Computed values

At the HSE level, a substitutional Ce impurity at the Si site in amorphous HfSiO4 (remark: this method missed its lab check; a learned potential made the glass) shows a SD of vertical charge transition level from E_VBM across defect sites (q: 0 → -1) of 0.45 eV and a SD of vertical charge transition level from E_VBM across defect sites (q: -1 → 0) of 0.38 eV.
At the r2SCAN + spin-orbit coupling level, Li2HgSI2 (Cmc21) shows a hole-band spin splitting of 16 meV, a valence-band spin-splitting coefficient α of 0.28 eV Å and a spin-splitting energy ΔE (CB) of 0.00 meV.
At the r2SCAN+rVV10 level, C20H16N2O8 (P-1) shows an average Bader volume per C atom of 9.2 Å3, an average Bader volume per H atom of 4.8 Å3, an average Bader volume per O atom of 17.3 Å3 and an average Bader volume per N atom of 14.3 Å3.
At the r2SCAN+rVV10 level, h-BN (P63/mmc) shows an energy above the ground-state hull of 0.0 meV per atom, an atomization energy per atom of 6.96 eV per atom and a volumetric mass density of 2.33 g/cm3. In experiments on it, the cohesive energy is 6.6 eV per atom (hexagonal) and the density is 2.26 g/cm³ (hexagonal, polycrystal, pyrolytic BN, zero porosity).
According to optB88-vdW, a neutral Pd-on-Ir antisite in IrPt4Pd3 (C2/m) (32-atom cell, from the pure elements) (remark: doubtful: it includes the strain energy of another functional's geometry) has a formation energy E_f of -0.37 eV.
According to r²SCAN, amorphous Fe53P20Cr18Zr9 (remark: a learned potential made the glass) has a vibrational specific heat (harmonic, T = 100 K) of 0.248 J g⁻¹ K⁻¹, a vibrational specific heat (harmonic, T = 150 K) of 0.336 J g⁻¹ K⁻¹, a vibrational specific heat (harmonic, T = 200 K) of 0.383 J g⁻¹ K⁻¹, a vibrational specific heat (harmonic, T = 250 K) of 0.410 J g⁻¹ K⁻¹, a vibrational specific heat (harmonic, T = 300 K) of 0.426 J g⁻¹ K⁻¹ and a vibrational specific heat (harmonic, T = 400 K) of 0.443 J g⁻¹ K⁻¹.
According to r²SCAN, YRh2B2 (Fddd) has an interband imaginary permittivity ε″ at 0.5 eV of 50, an interband imaginary permittivity ε″ at 0.75 eV of 27, an interband imaginary permittivity ε″ at 1 eV of 16, an interband imaginary permittivity ε″ at 1.25 eV of 12, an interband imaginary permittivity ε″ at 1.5 eV of 13 and an interband imaginary permittivity ε″ at 2 eV of 13.
At the r²SCAN level, orthorhombic Mg2N4SiTi (Pmn21) (at 300 K) shows a phonon frequency at which cumulative κ_lat reaches 50% of the total of 106 cm^-1 and a phonon frequency at which cumulative κ_lat reaches 90% of the total of 255 cm^-1.
According to r²SCAN, tetragonal F6OSr4 (P42/nmc) has a volume per atom of 17.6 Å3/atom.
At the r²SCAN level, tetragonal ordered Sr0.5Ca0.5ZnF4 (I-4) shows an n-type DOS effective mass of 0.57 m₀, an effective density of states at the conduction band edge at 300 K of 1.1e+19 cm⁻³, an energy separation to the next conduction band of 3.26 eV, a hole eff. mass of 10 m₀, a hole DOS effective mass of 7.8 m₀ and a hole effective density of states (Nv) at 300 K of 5.5e+20 cm⁻³.
According to PET-OMat-S (machine-learned potential), trigonal ordered In0.5Al1.5BSb3 (P3m1) has an elastic stiffness constant C44 of 22.79 GPa, a Poisson's ratio νH in the Hill approximation of 0.289, a hardness (Vickers, empirical estimate) of 3.960 GPa, a longitudinal acoustic velocity (polycrystalline average) of 4.264 km/s, an isotropic aggregate VS of 2.323 km/s and a Debye temperature (elastic) of 257.2 K.
According to r²SCAN, tetragonal Sb2Ti (I4/mcm) has a volume per atom of 21.7 Å3/atom. Experiment gives it a volume of 21.42 Å³/atom (293 K, diffraction).
According to r²SCAN, tetragonal MgO6WZr (P42nm) has an electron effective mass in the ab plane of 4.2 m₀ and an electron effective mass along the c axis of 1.1 m₀.
According to r²SCAN, Ac3RuO8 (C2/m) has an average Bader volume per Ac atom of 21.0 Å3, an average Bader volume per Ru atom of 9.1 Å3 and an average Bader volume per O atom of 13.6 Å3.
At the r2SCAN+rVV10 level, monoclinic Pt3Se2 (C2/m) shows a net magnetization of 0.00 μB/atom.
According to r²SCAN, trigonal ordered Hf0.5Ti1.5CSb (P3m1) has an interband imaginary permittivity ε″ at 3 eV of 12 and an interband imaginary permittivity ε″ at 5 eV of 12.
According to r2SCAN shifted to the HSE06 gap, Nb2Ni3S8 (Pbam) has a RI (long-wavelength limit) of 3.70, a high-frequency dielectric constant of 13.7, a refractive index n (λ = 589 nm) of 3.64, a birefringence Δn at long wavelengths of 0.221, a Δn at 589 nm of 0.824 and a threshold energy for direct absorption of 1 per micrometer of 1.07 eV.
At the HSE06 + spin-orbit coupling level, the Ge0.21875Si0.78125/Sn0.09375Si0.90625 heterojunction, strained to Si0.25Ge0.75 (001) shows a calculated energy gap of the first layer of 0.705 eV.
At the r²SCAN level, the (001) surface of Cu2SiSe3 (Cc) (ending in half a plane of Se over 2 Se, from the bulk band edges) shows a conduction band minimum below the vacuum level of 4.93 eV.
At the GGA-PBEsol level, cubic Rh2ScZr (Fm-3m) shows a volumetric mass density of 8.479 g/cm3, a mean nearest-neighbour (NN) spacing of 2.791 Å, a lattice constant a of 6.447 Å and an average Rh-site bond length (8 nearest neighbors) of 2.791 Å.
According to r2SCAN+rVV10, the (0001) face of hexagonal Ba2Mn2OSb2 (P63/mmc) (BaO termination above Mn, from the bulk band edges) has a conduction band minimum below the vacuum level of 0.97 eV.
According to r²SCAN, monoclinic O10Re2Yb3 (C2/m) has a volume per atom of 12.0 Å3/atom.
At the r²SCAN level, monoclinic Ca2(SO4)2·H2O (C2) shows an energy above the ground-state hull of 9 meV per atom, an atomization energy per atom of 4.80 eV per atom and a volumetric mass density of 2.75 g/cm3. Measurements on it find a density of 2.71 g/cm³ (bassanite, from X-ray cell).
At the PET-MAD-S 1.6 (machine-learned potential) level, cubic BaCuF3 (Pm-3m) shows a volume per atom of 15.0 Å3/atom.